Within Stillinger-Weber (force field), ordered Cd0.6Hg0.4Se0.4S0.6 [#44] is found to have an average volume per atom of 26.1 Å3/atom.
anatase titanium(IV) oxide [#141] (-2% biaxial strain in the (001) plane) was studied in PET-OMat-S (machine-learned potential), where its average volume per atom equals 11.6 Å3/atom. Experimentally, unstrained TiO2 (I41/amd) has a volume of 12.01 Å³/atom (diffraction).